{"compound": "Li₅Zn₂", "space_group": "#166", "system": "at the lattice parameters of Li₅Sn₂", "method": "GGA-PBEsol", "average distance from each atom to its closest neighbor [Å]": 2.748, "mean bond length between the Zn site and its 14 nearest neighbours [Å]": 3.017}
{"compound": "Sn₂Tc", "space_group": "#87", "method": "PBEsol with the coupling to phonons", "γ [mJ/(mol K²)]": 4.00}
{"compound": "Bi2Cu2HgS5", "space_group": "R3m", "method": "r2SCAN with spin-orbit coupling", "proportion of conduction band edge spin polarization along one axis, r2SCAN meta-GGA [%]": 50, "spin splitting at the bottom of the conduction band with the r2SCAN meta-GGA [meV]": 27, "r2SCAN spin splitting at the valence band maximum [meV]": 0.000, "r2SCAN Rashba coefficient αR at the CBM [eV Å]": 0.87, "Rashba parameter at the VBM (r2SCAN) [eV Å]": 0.00}
{"compound": "titanium oxybromide", "space_group": "#59", "system": "2D sheet, 2-layer", "method": "DFT-LDA", "cleavage energy Ecl [J m-2]": 0.33}
{"compound": "ZrNiCuAs2", "space_group": "P3m1", "method": "GGA-PBE", "atomic volume [A^3/atom]": 16.9}
{"compound": "KScSn", "space_group": "#216", "system": "temperature: 300, grain: 50", "method": "Boltzmann equation in PET-MAD, on a structure that the potential relaxed and DFT didn't", "MLIP-BTE ⟨κ_lat⟩ at 300 K [W/(m K)]": 1.05, "phonon thermal conductivity in the direction of highest conductivity at 300 K from Boltzmann transport calculations with an ML potential [W/(m K)]": 1.05, "κL along the lowest-κ direction at 300 K (MLIP, BTE) [W/(m K)]": 1.05, "MLIP-based Boltzmann-transport lattice thermal conductivity anisotropy (highest/lowest direction) at 300 K": 1.00, "isotopically pure mean κL at 300 K (MLIP, BTE) [W/(m K)]": 1.06, "average phonon linewidth-to-frequency ratio at 300 K from the Boltzmann transport equation with a machine-learned interatomic potential [%]": 7.9}
{"compound": "AuInLiNa", "space_group": "#216", "method": "r²SCAN", "mass per unit volume [g/cm³]": 7.38, "E_compound − E_competing phases [meV atom⁻¹]": 54, "cohesive energy per atom [eV atom⁻¹]": 2.49, "density of states at the Fermi level [per eV per atom]": 0.34}
{"compound": "boron nitride", "space_group": "#187", "method": "GGA-PBE", "atomic volume [A^3/atom]": 5.9, "observed": "BN (F-43m): volume = 5.91 Å³/atom (diffraction)"}
{"compound": "brannerite-type MgV2O6", "space_group": "C2/m", "method": "r²SCAN", "ΔEf [eV atom⁻¹]": -2.68, "observed": "formation enthalpy = -2200 kJ/mol (298 K, Kubaschewski's thermochemical tables)"}
{"compound": "AlB2-type scandium diboride", "method": "GGA-PBEsol", "bulk resistivity × MFP, basal plane [10⁻¹⁶ Ω m²]": 9.146, "out-of-plane (c-axis) ρλ product [10⁻¹⁶ Ω m²]": 10.89}
{"compound": "AlZn₇", "space_group": "#225", "method": "r²SCAN", "computed Eg [eV]": 0.00}
{"compound": "ordered In₀.₅Ga₀.₅S", "space_group": "#164", "system": "2D sheet, 3-layer", "method": "MACE-MPA-0+D3(BJ) (machine-learned potential)", "cleavage energy Ecl [J m-2]": 0.33}
{"compound": "CaMg₂Sb₂", "space_group": "#164", "method": "GGA-PBEsol", "lowest optical phonon frequency at Γ (imaginary shown as negative) [cm-1]": 77.35, "Tr(κL)/3 at 300 K [W/(m K)]": 5.043, "in-plane (⊥ c) lattice thermal conductivity at 300 K [W/(m K)]": 5.037, "c-axis lattice thermal conductivity at 300 K [W/(m K)]": 5.055, "lattice thermal conductivity (κxx + κyy + κzz)/3 at 300 K with one isotope per element [W/(m K)]": 5.098, "observed": "thermal conductivity = 4.55 W/(m K) (polycrystal, 295 K, laser flash)"}
{"compound": "BiPt₂Sc₅", "space_group": "#140", "method": "r²SCAN", "atomic volume [A^3/atom]": 21.6}
{"compound": "cubic zinc sulphide", "method": "r²SCAN", "computed Eg [eV]": 2.79, "observed": "band gap = 3.6 eV (sphalerite, at Γ)"}
{"compound": "FeH₄Rb", "space_group": "#123", "method": "GGA-PBEsol", "remark": "not the ground state", "density of states within about 0.4 eV of the Fermi energy [states/eV per atom]": 0.746, "maximum site-projected spin moment [Bohr magnetons]": 1.484}